Simulation summary

At the RPBE level, the (001) ordered Zr0.75Ti0.25O2 surface in I-42m, no. 121 shows a DFT-RPBE adsorption energy E_ads of H of 0.69 eV. According to r²SCAN+U, KMoF6 in Immm, no. 71 has a Mo local moment of 0.53 μB. At the HSE06+SOC level, tetragonal CsAuI3 perovskite shows a relaxation-time-normalized electrical conductivity of the undoped crystal at 600 K of 0.016 ×10¹⁸ per Ω m s and a relaxation-time-normalized electrical conductivity of the undoped crystal at 900 K of 0.27 ×10¹⁸ per Ω m s. According to PET-OMat-S (machine-learned potential), a Sn-for-vanadium substitution in A15 V3Pd in Pm-3n, no. 223 (1 of 24 replaced) has a ΔE_sub of 0.07 eV. At the PET-OMat-S+D3(BJ) (machine-learned potential) level, NaTaSe2 in P-6m2, no. 187 shows an E_form of -0.95 eV per atom. At the r²SCAN+rVV10 level, CaYSb in I4/mmm, no. 139 shows a bare plasma frequency ωpl of 2.34 eV, an rms band velocity at the Fermi level of 3.33 ×10⁵ m/s, a ρλ of 32.8 ×10⁻¹⁶ Ω m², a lowest plasma frequency ωp of 1.05 eV, a largest principal plasma frequency of 2.77 eV and a ρλ product along the best axis of 23.8 ×10⁻¹⁶ Ω m². At the r²SCAN+rVV10 level, AuSn (10-11) [P63/mmc] deposited on zinc (0001) [P63/mmc] shows a work of separation of 1.35 J m⁻², a minimum atom–atom distance between film and substrate of 2.53 angstrom and a work function difference (film minus the substrate) of 0.294 eV. At the r²SCAN+rVV10 level, Rb2LaScSe4 in P2/m, no. 10 shows an E_form of -1.94 eV per atom. At the r2SCAN meta-GGA level, Sc3Co2Si4 in C2/m, no. 12 shows a B0 of 133 GPa. At the r2SCAN meta-GGA level, the (11-20) surface of Zr3WOs3 in R-3 shows an electron work function of 3.69 eV. At the r2SCAN meta-GGA level, rock-salt CdS in Fm-3m shows an a of 5.460 angstrom, a ρ of 5.897 g cm⁻³, an avg. NN distance rNN of 2.730 angstrom and an average distance d_avg from Cd to the 6 nearest atoms of 2.730 angstrom. In experiments on CdS (Fm-3m), a = 5.464 Å (powder). In experiments on CdS (hexagonal, P63mc), the density is 4.82 g/cm³ (298 K). According to r2SCAN meta-GGA, Sc3Zr2 in C2/m has a d(log moment)/d(log volume) of 0.45 and a B of 67.2 GPa. At the r²SCAN+rVV10 level, CsEuI2Cl in P4/mbm, no. 127 shows a main component Vzz of the EFG tensor at Cs of 1.98 ×10²¹ V/m², an EFG asymmetry parameter η at the Cs site of 0.46, a magnitude of CQ(Cs) of 0.164 MHz, a highest Cs NQR frequency of 0.034 MHz, a main component Vzz of the EFG tensor at Eu of -13.2 ×10²¹ V/m² and an EFG asymmetry parameter η at the Eu site of 0.00. At the r²SCAN+SOC level, free carriers (electrons) in Cu2ZnO4 in I41/amd, no. 141 (remark: The undoped crystal's own electrons and holes change the coefficient by 10 μV/K or more up to 10¹⁹ per cm³ at 600 K and up to 10²⁰ at 900 K, and the second set's often at heavier doping and lower temperature too. Those values hang on the gap, and on giving electrons and holes the same relaxation time. r2SCAN usually makes a gap too narrow. HSE06 gives these bands a gap of 2.26 eV) shows a Seebeck coefficient at room temperature and a carrier concentration of 1e+18 cm⁻³ of -713 uV/K, a Seebeck coefficient at room temperature and a carrier concentration of 1e+19 cm⁻³ of -514 uV/K, a Seebeck coefficient at room temperature and a carrier concentration of 1e+20 cm⁻³ of -317 uV/K and a Seebeck coefficient at room temperature and a carrier concentration of 1e+21 cm⁻³ of -134 uV/K. According to HSE06+SOC, holes in Ge3Se2S in C2/m has a maximum PF/τ at room temperature of 5.0 ×10¹⁰ W/(m K² s), a maximum PF/τ at 600 K of 24 ×10¹⁰ W/(m K² s) and a maximum PF/τ at 900 K of 58 ×10¹⁰ W/(m K² s). According to r2SCAN meta-GGA, Li7Sr2CuN4 in Imm2 has an E_form of -0.51 eV per atom. According to r²SCAN+SOC, Ni2Pd8Zn in C2/m has a μ₀M_spin of 0.29 T. At the SevenNet-l3i5 (machine-learned potential) level, Bi2Si2O7 in C2/m, no. 12 shows a cell volume per atom of 14.4 Å^3/atom. At the N12 level, MgCd2O3 in P-3m1 (-1.5% biaxial strain in the (0001) plane) shows an E_strain of 4.341 meV per atom and an average of the two in-plane principal stresses (tension taken as positive) of -3.762 GPa. At the r2SCAN meta-GGA level, AcScO2S in P4mm shows an E_hull of 57 meV per atom, a cohesion energy of 6.61 eV per atom, a ρ of 5.78 g cm⁻³ and a ΔHf (incl. SOC) of -3.366 eV per atom. According to r²SCAN+U, K2MgPu3O12 in P-1, no. 2 has an E_hull of 111 meV per atom and a ρ of 5.53 g cm⁻³. According to r²SCAN with HSE06 band edges, Ho on Rh's site in Rh2O3 in Pbcn (in the growth that favours it most) has an E_form at the VBM (q = +1) of 1.41 eV and an E_form at the VBM (q = 0) of 1.30 eV. At the WC level, BaMgSi in P4/nmm, no. 129 shows a near-Fermi-level density of states (DOS, window half-width ≈ 0.2 eV) of 0.117 states/eV per atom. At the SevenNet-0 (machine-learned potential) level, NiYSe in Amm2, no. 38 shows a cell volume per atom of 18.2 Å^3/atom. According to HSEsol, the (101) surface of CoGe2 in I4/mcm (9.4 Å film) (remark: doubtful: it includes the strain energy of another functional's geometry) has a surface energy per unit area of 1.25 J m⁻². According to r2SCAN meta-GGA, the 193Ir Mössbauer spectrum of CoIrAs6 in C2/m, no. 12 has an Ir IS vs. Ir metal of 0.03 mm/s. According to r2SCAN meta-GGA, Na2S4O6·2H2O in C2 (remark: signs depend on the cell's orientation) has an EO coefficient r22 of -0.27 pm/V and an EO coefficient r52 of -0.04 pm/V. According to r²SCAN+U shifted to the HSE06 gap, Ba2FeScO5 in P21/m, no. 11 has a n (E ∥ a, λ = 589 nm) of 2.03, a n (λ = 589 nm, E at 5° to b) of 2.03 and a refractive index at 589 nm nearly normal to the ab plane of 2.05. At the r2SCAN meta-GGA level, ordered Ga0.75Al0.25N in P-43m, no. 215 (at a temperature of 300 K) shows a median mean free path of heat-carrying phonons of 360 nm, a median phonon group velocity (heat-carrying modes) of 4.4 km/s and a median lifetime of the phonons responsible for heat conduction of 72 ps. According to r²SCAN+rVV10, MgSe2 (110) [Pa-3] deposited on molybdenum ditelluride (0001) [P63/mmc], fit 2 has a work of separation of 0.309 J m⁻², a minimum atom–atom distance between film and substrate of 3.02 angstrom and an interface dipole of 0.288 eV. At the r2SCAN meta-GGA level, KTaO3 in Pm-3m, no. 221 shows an avg. Bader charge (K) of 0.84 e, an avg. Bader charge (Ta) of 3.04 e and an avg. Bader charge (O) of -1.29 e. At the optB88-vdW level, CaYS2 in P4/mmm, no. 123 shows a near-Fermi-level density of states (DOS, window half-width ≈ 0.4 eV) of 0.280 states/eV per atom.